- cubic EuZn13 in #226: DFT (r2SCAN) bulk modulus 88 GPa
- orthorhombic As3Ca4 in #55: r2SCAN+rVV10 bulk modulus 46 GPa
- Hf4C3As in P63/mmc: DFT (r2SCAN) bulk modulus 209 GPa
- rhombohedral Hg3Mg2SeTe4 in #160: MACE-MPA-0 (machine-learned potential) bulk modulus 35 GPa
- tetragonal AgAu4Mg3 in #123: DFT (r2SCAN) bulk modulus 100 GPa
- orthorhombic Si2YZr in #38: DFT (r2SCAN) bulk modulus 116 GPa
- tetragonal Hf4Mn in #87: DFT (r2SCAN) bulk modulus 120 GPa
- CaRhPt in Imma: DFT (r2SCAN) bulk modulus 145 GPa
- monoclinic Ag2MgS2Se2Si in #7: PET-OMAD-S (machine-learned potential) bulk modulus 53 GPa
- CsFe2O4 in P6322: r2SCAN+U bulk modulus 46 GPa
- BiMn2O5 in Pbam: LAK bulk modulus 138 GPa [expt.: bulk modulus = 138 GPa (synchrotron powder XRD in diamond anvil cell)]
- trigonal CaGe2ScZn2 in #164: MACE-MPA-0 (machine-learned potential) bulk modulus 62 GPa
- trigonal AsCl6MgRb in #149: PET-OMAD-S (machine-learned potential) bulk modulus 17 GPa
- rhombohedral BiPt50Sn in #148: DFT (r2SCAN) bulk modulus 259 GPa
- rhombohedral Al4Ga2InN7 in #160: PET-MAD-S 1.6 (machine-learned potential) bulk modulus 186 GPa
- tetragonal Ge3PtSr in #107: DFT (r2SCAN) bulk modulus 89 GPa
- monoclinic N3PSi in #9: DFT (r2SCAN) bulk modulus 148 GPa
- Ca4Y4Mn3SnNb4O24 in P1: DFT (r2SCAN) bulk modulus 137 GPa
- tetragonal GeInO6W in #102: r2SCAN+U bulk modulus 236 GPa
- tetragonal CaIrNSi in #129: DFT (r2SCAN) bulk modulus 141 GPa
- hexagonal Al3Hf2Mg in #194: DFT (r2SCAN) bulk modulus 111 GPa
- rhombohedral OPSmZn in #166: DFT (r2SCAN) bulk modulus 107 GPa
- cubic AgCs2F6Rh in #225: DFT (PBEsol) bulk modulus 52 GPa
- tetragonal NiPdSn4 in #123: DFT (r2SCAN) bulk modulus 92 GPa
- orthorhombic CoHfIn in #63: DFT (r2SCAN) bulk modulus 100 GPa
- Fe4NiAl3 in Cmmm: PET-OMat-S (machine-learned potential) bulk modulus 128 GPa
- monoclinic Rb2NaZn2H5C4O14 in #14: DFT (r2SCAN) bulk modulus 43 GPa
- orthorhombic Ga2SeTe2 in #44: MACE-MPA-0 (machine-learned potential) bulk modulus 27 GPa [expt.: Ga2SeTe2 (defect zincblende, periodic 2D vacancy structures, F-43m): bulk modulus = 45 GPa (powder, 300 K, high-pressure X-ray diffraction in diamond anvil cell)]
- orthorhombic BGa5P4Sb2 in #25: PET-OMat-S (machine-learned potential) bulk modulus 65 GPa
- triclinic C14H11ClF3N in #2: r2SCAN+rVV10 bulk modulus 13 GPa
- stannite copper zinc germanium selenide in #121: DFT (r2SCAN) bulk modulus 68 GPa
- trigonal F6InMnSc in #149: r2SCAN+U bulk modulus 33 GPa